{"compound": "Bi2DyO4I", "space_group": "P4/mmm, tetragonal", "system": "N_O", "method": "DFT-HSE06", "remark": "4f levels left out", "transition level above valence band (+3/+2) [eV]": 0.35, "transition level below conduction band (+3/+2) [eV]": 1.82}
{"compound": "chalcopyrite zinc silicon diarsenide", "method": "DFT-PBEsol", "remark": "doubtful", "static dielectric constant": 15}
{"compound": "ErSbO4", "space_group": "P21/c", "method": "DFT-r2SCAN", "electron density of states mass [m_e]": 0.49, "effective density of conduction states at 300 K [per cm³]": 8.6e+18, "distance to the next conduction band [eV]": 1.63, "hole mass [m_e]": 5.2, "hole density of states mass [m_e]": 6.8, "effective density of valence states at 300 K [per cm³]": 4.5e+20}
{"compound": "RhKSe2", "space_group": "R3m, rhombohedral", "system": "-1.5% biaxial strain in the (0001) plane", "method": "DFT-PBEsol", "remark": "without LO-TO splitting", "highest zone-center phonon [cm⁻¹]": 247}
{"compound": "I-42d CuInS2(110) on I-42d CuAlSe2(110), fit 2", "method": "r2SCAN+rVV10", "remark": "this method missed its lab check", "conduction offset (film less substrate) [eV]": -1.20}
{"compound": "SrBaPH", "space_group": "Amm2, orthorhombic", "method": "r2SCAN+rVV10 shifted to the HSE06 gap", "theoretical onset above band gap [eV]": 0.09, "onset of direct absorption at 10 per μm [eV]": 2.51, "direct absorption at 589 nm [per μm]": 1.6, "efficiency of an ideal solar cell 0.5 μm thick by direct absorption [%]": 22.3}
{"compound": "1T-titanium(IV) selenide", "space_group": "P-3m1, trigonal", "system": "+1.5% uniaxial strain along [1-100]", "experiment": "unstrained TiSe2 (P-3m1): volume 21.80 Å³/atom (diffraction)", "method": "vdW-DF", "volume [Å³ per atom]": 25}
{"compound": "wurtzite GaAs", "space_group": "P63mc", "system": "+3.6% shear strain between [0001] and [1-100]", "experiment": "unstrained GaAs (F-43m): hole mass 0.5 m_e (298 K)", "method": "DFT-PBEsol", "remark": "doubtful: two programs disagree under PBEsol", "hole mass (harmonic mean over directions) [m_e]": 0.183}
{"compound": "Pt3Fe2Mo", "space_group": "P4/mmm, tetragonal", "method": "DFT-PBEsol", "magnetic moment [μB per atom]": 1.1}
{"compound": "Pd8Cu2Te", "space_group": "C2/m", "method": "DFT-r2SCAN", "elastic constant (C11) [GPa]": 245, "elastic constant (C12) [GPa]": 136, "elastic constant (C13) [GPa]": 117, "elastic constant (C22) [GPa]": 203, "elastic constant (C23) [GPa]": 145, "elastic constant (C33) [GPa]": 238}
{"compound": "I41/a SrAu2O4(112) on P-3m1 SrMg2As2(10-11)", "method": "r2SCAN+rVV10 with HSE06 band edges", "valence offset (film less substrate) [eV]": -1.55, "conduction offset (film less substrate) [eV]": -0.28}
{"compound": "half-Heusler RhTiSb", "space_group": "F-43m, cubic", "method": "DFT-r2SCAN", "shear modulus [GPa]": 62.0, "Young's modulus [GPa]": 164, "Poisson ratio": 0.32, "density [g/cm³]": 7.96, "hydrostatic bulk modulus [GPa]": 155, "universal anisotropy index": 0.04}
{"compound": "SnFe3", "space_group": "Pm-3m, cubic", "method": "DFT-r2SCAN", "plasma frequency [eV]": 5.85, "rms Fermi velocity [×10⁵ m/s]": 6.79, "resistivity times mean free path [×10⁻¹⁶ Ω m²]": 11.5, "spin polarisation of current [%]": 79}
{"compound": "TiCuLa2S5", "space_group": "Cmc21, orthorhombic", "method": "DFT-r2SCAN", "shear modulus [GPa]": 42.2, "Young's modulus [GPa]": 108, "Poisson ratio": 0.28, "density [g/cm³]": 4.91, "hydrostatic bulk modulus [GPa]": 79.0, "universal anisotropy index": 0.23}
{"compound": "MgBiO3", "space_group": "P21/c, monoclinic", "method": "DFT-r2SCAN", "electron effective mass [electron masses]": 1.00}
{"compound": "Mg2HgS3", "space_group": "Fdd2", "method": "a calculation of effective masses (r2SCAN on HSE06's structure, without spin-orbit coupling)", "holes' distance to the next band at their edge [eV]": 0.03}
{"compound": "Mo3ZrS8", "space_group": "Imm2, orthorhombic", "system": "-2% biaxial strain in the (010) plane", "method": "r2SCAN+D3(BJ)", "lattice constant a [Å]": 3.188, "lattice constant b [Å]": 24.62, "lattice constant c [Å]": 5.564, "density [g/cm³]": 4.833, "mean distance to the nearest neighbour [Å]": 2.412, "shortest distance from S to its first shell of neighbours [Å]": 2.395}
{"compound": "Al2CaSiO6", "space_group": "P1, triclinic", "experiment": "Al2CaSiO6 (diopside type, C2/c): density 3.435 g/cm³ (298 K, X-ray)", "method": "DFT-r2SCAN", "energy above hull [meV/atom]": 21, "cohesive energy [eV/atom]": 6.39, "density [g/cm³]": 3.44}
{"compound": "W8Ti2Se13S16", "space_group": "P-1, triclinic", "method": "r2SCAN+rVV10", "shear modulus [GPa]": 19, "Young's modulus [GPa]": 50}
{"compound": "C12H15Cl3NO5P", "space_group": "P21, monoclinic", "method": "r2SCAN+rVV10", "energy above hull [meV/atom]": 316, "cohesive energy [eV/atom]": 4.52, "density [g/cm³]": 1.76}
{"compound": "LiU2O6", "space_group": "Pnn2", "method": "r2SCAN+U", "energy above hull [meV/atom]": 69, "density [g/cm³]": 7.47}
{"compound": "Cu4V5Si4", "space_group": "I4/m, tetragonal", "method": "DFT-r2SCAN", "largest spin moment within a sphere [μB]": 0.42}
{"compound": "CdPb3Se3Te", "space_group": "R3m, rhombohedral", "method": "optB88-vdW", "remark": "doubtful", "electron effective mass [electron masses]": 0.19}
{"compound": "GeSi", "space_group": "P-3m1, trigonal", "system": "at 300 K", "method": "DFT-r2SCAN", "cubic forces at classical thermal displacements percent of harmonic": 14, "four phonon percent of heat carrying phonons scattering": 7, "tunnelling percent of conductivity": 0.00}